At the HSE06 level, Ca3Ga3TaSi2O14 in P321 shows an isotropic shear modulus of 35.9 GPa, an isotropic Young's modulus of 97.0 GPa, an isotropic Poisson's ratio of 0.352, an elastic constant C11 of 157 GPa, an elastic constant C12 of 73.5 GPa and an elastic constant C13 of 77.1 GPa. Experimentally, it has a C11 of 159.8 GPa (4.2 K, ultrasonic pulse-echo), a C12 of 74.6 GPa (296 K, at constant electric field) and a C13 of 85.5 GPa (impedance and pulse-echo).

According to LDA, β-silicon carbide has an isotropic shear modulus of 193 GPa, an isotropic Young's modulus of 453 GPa, an isotropic Poisson's ratio of 0.171, an elastic constant C11 of 403 GPa, an elastic constant C12 of 143 GPa and an elastic constant C13 of 143 GPa. In the lab, it shows a shear modulus of 168 GPa (β, ZnS type), a Young's modulus of 430 GPa (β, cubic), a Poisson's ratio of 0.14 (3C (β)), a C11 of 390 GPa (cubic) and a C12 of 142 GPa (zinc blende (3C, beta), quoted earlier experiment).